First-principles data

* MgCdSn2O4 (Pmm2, no. 25): LDA (VWN) calculated bandgap energy 0.42 eV
* InTe (R-3m, no. 166): LDA (remark: doubtful: the gap is so narrow that the bands may be crossed or inverted) calculated minimum vertical band gap 0.075 eV; vs measured: InTe (I4/mcm): band gap = 0.22 eV (polycrystal, optical absorption)
* non-crystalline Te36Sb34Se30: r2SCAN+rVV10 (remark: a learned potential made the glass) mass density 5.607 g cm⁻³, elastic modulus (E) 21.1 GPa, average coordination number Z 2.57, mean bond distance 2.775 Å, formation energy per atom (E_form) -0.0743 eV atom⁻¹
* BiO2 (C2/c, no. 15), ε = +3% along [001], all other strain components zero: r2SCAN lowest ω_opt(Γ) (< 0 if imaginary) 50.95 cm-1, ε∞ (isotropic average) 6.378, mean long-wavelength refractive index 2.526
* Sr2LaAg3 (Cmmm, no. 65): r2SCAN CIE L* 71, redness (a*) 8, b* -2, CIE 1976 a,b chroma 8
* Be2Sn2As3P (C2, no. 5), n-type conduction: r2SCAN + spin-orbit coupling (remark: The undoped crystal's own electrons and holes change the coefficient by 10 μV/K or more up to 10¹⁸ per cm³ at 900 K, and the second set's often at heavier doping and lower temperature too. Those values hang on the gap, and on giving electrons and holes the same relaxation time. r2SCAN usually makes a gap too narrow. HSE06 gives these bands a gap of 1.26 eV) Seebeck coefficient α for a doping density of 1e+18/cm³ at 300 K -444 μV/K, Seebeck coefficient α for a doping density of 1e+19/cm³ at 300 K -251 μV/K, Seebeck coefficient α for a doping density of 1e+20/cm³ at 300 K -93 μV/K, Seebeck coefficient α for a doping density of 1e+21/cm³ at 300 K -50 μV/K
* Ca2LaPt (Pnma): r2SCAN Ca-site Vzz 1.51 ×10²¹ V/m², calcium electric field gradient (EFG) asymmetry parameter 0.82, unsigned quadrupole coupling constant (QCC) of Ca 1.49 MHz, highest Ca NQR frequency 0.297 MHz, lanthanum electric field gradient (EFG) asymmetry parameter 0.67
* UVO5 (Pbcm, no. 57): r2SCAN+U √⟨u²⟩ per Cartesian component for U at 0 K 0.025 Å, √⟨u²⟩ per Cartesian component for V at 0 K 0.040 Å, √⟨u²⟩ per Cartesian component for O at 0 K 0.061 Å
* IrGa3 (Imm2, no. 44): r2SCAN CIE L* 78, redness (a*) -1, b* 0.00, CIE 1976 a,b chroma 1
* Mn3Cr(PO4)6 (R3): r2SCAN+U hole effective mass in the ab plane 12 m_e, hole mass parallel to the c-axis 7.2 m_e
* CoSnF6 (R-3, no. 148): r2SCAN cell length a 5.171 Å, unit cell dimension c 13.82 Å; vs measured: a = 5.21 Å (powder, uncertain last digit)
* TiSTe (P-6m2): r2SCAN+D3(BJ) magnetic moment per atom 0.02 Bohr magnetons per atom
* Au2CuSn (R3m, no. 160): PET-OMAD-S (machine-learned potential) lowest ω_opt(Γ) (< 0 if imaginary) 77.37 cm-1
* Ca6Te5Se (C2/m, no. 12): r2SCAN+rVV10 shortest Ca–Se distance 3.04 Å, shortest Ca–Te distance 3.13 Å
* Ca5VN5 (Pbcm, no. 57): r2SCAN stiffness matrix element C44 58.1 GPa, stiffness matrix element C55 56.8 GPa, stiffness matrix element C66 39.8 GPa
* La3In (P63/mmc, no. 194): r2SCAN Re(ε) at 633 nm -9.2, dielectric loss factor ε″ at 633 nm wavelength 25